DFT results

Compound; Space group; System; Theory; Remark; Result; lab value
LiNbO3-type MgO₃Ti; #161; -; r2SCAN; without LO-TO splitting; highest Γ-point phonon frequency 797 cm-1; MgO3Ti (R-3): highest zone-centre phonon 714 cm⁻¹ (powder, 293 K, Raman spectroscopy)
baddeleyite-type HfO₂; -; Ta replacing Hf adjacent to Ba replacing Hf; HSE06; "the host may rearrange around Ba_Hf–Ta_Hf(+2); a lower state of Ba_Hf–Ta_Hf(+2) may be missing; the host may rearrange around Ba_Hf(+1); a lower state of Ba_Hf(+1) may be missing"; Eb (Fermi level at the host's own trapped hole's level, positive if bound) 0.10 eV; -